Calculated properties

According to r²SCAN, Mn2 Pd3 Pt2 in C2/m, no. 12 has a magnitude of ms(Mn) with SOC of 4.09 μ_B.
At the r²SCAN level, Ge1 Se2 Y3 in Immm, no. 71 shows an average Bader volume of Y of 16.1 Å³, an average Bader volume of Ge of 34.8 Å³ and an average Bader volume of Se of 32.3 Å³.
At the r²SCAN with spin–orbit coupling level, Fe1 Sn4 in I4/mmm, no. 139 shows a spin contribution to the magnetization of 0.17 T.
At the Boltzmann equation in PET-MAD, on a structure that the potential relaxed and DFT didn't level, MgAlIrS4 in Imma (temperature: 300) shows a mean phonon thermal conductivity κph at room temperature from the Peierls-Boltzmann equation with a learned interatomic potential of 14.92 W/mK, a lattice thermal conductivity along the most conductive direction at room temperature from the Boltzmann transport equation with a machine-learned potential of 19.53 W/mK, a lattice thermal conductivity along the least conductive direction at room temperature (BTE, machine-learned potential) of 12.48 W/mK, a lattice thermal conductivity anisotropy ratio κ_max/κ_min at room temperature (BTE, machine-learned potential) of 1.57, a Tr(κL)/3 of the isotope-pure crystal at room temperature from the phonon Boltzmann equation with an ML interatomic potential of 15.09 W/mK and an average phonon linewidth-to-frequency ratio at room temperature from the Boltzmann transport equation with a machine-learned interatomic potential of 0.77 %.
According to r²SCAN, Bi2 Br1 O4 Tm1 in P4/mmm, no. 123 ((001) biaxial strain, ε = +1.5%) has a volume per atom of 17.5 A^3/atom. Measurements on unstrained Bi2 Br1 O4 Tm1 (P4/mmm) find a volume of 16.95 Å³/atom (diffraction).
According to r²SCAN, FePd5Ag2 in I4/mmm has a density of states at the Fermi level of 0.54 per eV per atom.
At the vdW-DF2 level, olivine-type Mg2GeSe4 shows a unit-cell parameter a of 13.894 Å, a b lattice parameter of 8.073 Å and a lattice parameter c of 6.537 Å.
According to r²SCAN+rVV10, P6 S18 Zn4 in C2/m, no. 12 (evaluated at temperature T = 300 K) has a κ-weighted median phonon group velocity for transport along the most conductive direction of 2.0 km/s and a median lifetime of phonons carrying heat along the best-conducting direction of 13 ps.
According to r²SCAN, Ge1 Pt2 Sb1 Sr1 in P21/m, no. 11 has a ΔEf of -0.86 eV atom⁻¹.
According to GGA-PBEsol, a (110) slab of Ba1 Pd1 Sn1 in P213, no. 198 (10.0 Å thick) has a surface energy of 0.73 J m⁻².
According to HSE, Cu on Zn's site next to In on Zn's site in wurtzite ZnO in P63mc has a binding energy Eb (positive means attraction) for Cu_Zn× + In_Zn• → (Cu_Zn–In_Zn)• of 0.08 eV and a binding energy Eb (positive means attraction) for Cu_Zn× + In_Zn• + e⁻ → (Cu_Zn–In_Zn)× of 0.33 eV.
According to r²SCAN, Bi1 N1 Ti2 in P63/mmc, no. 194 has an average Bader volume of Ti of 10.3 Å³, an average Bader volume of Bi of 28.1 Å³ and an average Bader volume of N of 12.8 Å³.
At the r²SCAN+U level, tetragonal tungsten bronze K2CeTa5O15 shows a bulk-to-shear modulus ratio of 1.72, a vl of 6.65 km/s, a shear sound velocity of 3.80 km/s, an average sound speed v_avg of 4.23 km/s, a Debye temperature (ΘD) of 529 K and a minimal lattice thermal conductivity (k_min) of 1.4 W/mK.
According to r²SCAN, a (111) slab of Al6 As8 Mg1 Si1 in P-421m, no. 113 (remark: may be polar) has a surface energy of 0.98 J m⁻².
According to r²SCAN+rVV10 with HSE06 band edges, tetragonal Ca2ZnN2 (001) grown on monoclinic ScNbO4 (010) has a valence-band offset (Ca2ZnN2 minus ScNbO4) of 3.72 eV and a conduction-band offset (Ca2ZnN2 minus ScNbO4) of 0.179 eV.
At the r²SCAN+U level, Cl1 Np1 O4 P1 in C2/m, no. 12 shows an average Np Bader charge of 2.68 e, an average P Bader charge of 3.89 e, an average O Bader charge of -1.49 e and an average Cl Bader charge of -0.63 e.
At the GW (G0W0 from r²SCAN) level, C6 Cl4 O2 in P21/c, no. 14 ((001) biaxial strain, ε = +1.5%) shows a calculated VBM–CBM gap of 4.26 eV.
According to r²SCAN, Zr3IrC in Cmcm has a 4d-projected electron count per Zr site in the occupied bands of 2.9, a centre of gravity of the occupied Zr 4d states with respect to the Fermi energy of -2.30 eV, a 5d-projected electron count per Ir site in the occupied bands of 7.9, a centre of gravity of the occupied Ir 5d states with respect to the Fermi energy of -3.04 eV, a 2p-projected electron count per C site in the occupied bands of 3.3 and a centre of gravity of the occupied C 2p states with respect to the Fermi energy of -2.88 eV.
At the GGA-PBEsol level, Zr2MoN2 in I4/mmm shows a D_calc of 7.92 g cm⁻³, a ΔE vs. competing phases of 183 meV per atom and a Fermi-level density of states of 0.57 per eV per atom.
According to r²SCAN, Bi1 In3 Mg2 in P-1, no. 2 has an ωp of 4.67 eV, a square root of the mean-square Fermi velocity of 7.82 ×10⁵ m/s, a product of electrical resistivity ρ and carrier mean free path λ of 18.8 ×10⁻¹⁶ Ω m², a lowest Drude plasma frequency of 3.70 eV, an ωp,max of 5.26 eV and a resistivity scaling figure of merit ρλ for the best axis of 15.0 ×10⁻¹⁶ Ω m².
At the HSE level, Pb4 S4 Se1 Zn1 in R3m, no. 160 shows a lowest zone-center optical phonon frequency (negative if imaginary) of -40.15 cm^-1.
At the SevenNet-0 (machine-learned potential) level, Ag1 As6 Cu1 Si4 in Cm, no. 8 shows a ΔEf of -0.04 eV atom⁻¹.
According to r²SCAN, Ag2 Al1 Ba1 F8 in P-1, no. 2 has a NN Al–F separation of 1.80 Å, a NN Ag–F separation of 2.14 Å and a NN Ba–F separation of 2.71 Å.
At the r²SCAN+rVV10 with HSE06 band edges level, the v_Si defect in Cs1 S4 Si1 Sm1 in P212121, no. 19 (at the allowed chemical potentials that minimize its formation energy) shows a formation energy with the Fermi level at midgap of 1.55 eV.